| formula | symmetry | system | method | remark | calculated VBM–CBM gap [eV] | measured |
|---|---|---|---|---|---|---|
| cubic yttrium oxyfluoride | F-43m, No. 216 | - | hybrid DFT (HSE06) | - | 7.5 | YOF (R-3m): band gap 7.2 eV (powder) |
| rhombohedral RbRh(SeO4)2 | R-3, No. 148 | - | hybrid DFT (HSE06) | - | 3.9 | - |
| Rh2RuIrSe8 | P2/m | - | DFT (r2SCAN) | - | 0.0 | - |
| tetragonal Ta2NbMo5 (100) surface | I4/mmm, No. 139 | 6.7 Å thick film | hybrid DFT (HSE06) | - | 0.0 | - |
| orthorhombic CaAu2GeSe4 | I222, No. 23 | - | r2SCAN+rVV10 | - | 1.1 | - |
| orthorhombic NaFe(PO4)F | Pbcn, No. 60 | - | hybrid DFT (HSE06) | - | 3.8 | - |
| hexagonal Pr7Pt3 | P63mc, No. 186 | - | DFT (r2SCAN) | 4f levels left out | 0.0 | - |
| Ag2ClI | P3m1 | +0.5% uniaxial strain along [11-20] | hybrid DFT (HSE06) | - | 1.7 | - |
| monoclinic Na2In2GeSe6 | Cc, No. 9 | at the r2SCAN+rVV10 geometry | PBE0 | - | 3.1 | band gap 2.47 eV (monoclinic) |
| PdAg4Sn | - | (100)-oriented film, thickness: approx. 9 Å, indexing: ordered cell, substitution: Cu for outermost Ag | TM | - | 0.0 | - |
| Sr3Ca5Mn4Fe4O24 | Cm | - | r2SCAN+U | - | 0.0 | - |
| monoclinic Sr6SeS5 | C2/m, No. 12 | - | hybrid DFT (HSE06) | - | 3.4 | - |
| trigonal CaZn2N2 | P-3m1, No. 164 | structure relaxed at the r²SCAN level | G₀W₀@r2SCAN | - | 2.0 | band gap 1.9 eV (crystalline CaZn2N2, powder, 300 K, optical absorption) |
| cubic Cs2LiCmCl6 | Fm-3m, No. 225 | - | hybrid DFT (HSE06) | - | 6.1 | - |
| monoclinic Ca4LaB3O10 | Cm, No. 8 | at 7.5 GPa | RS-DDH | - | 7.8 | - |
| ilmenite-type ZnSiO3 | R-3 | - | hybrid DFT (HSE06) | - | 5.9 | - |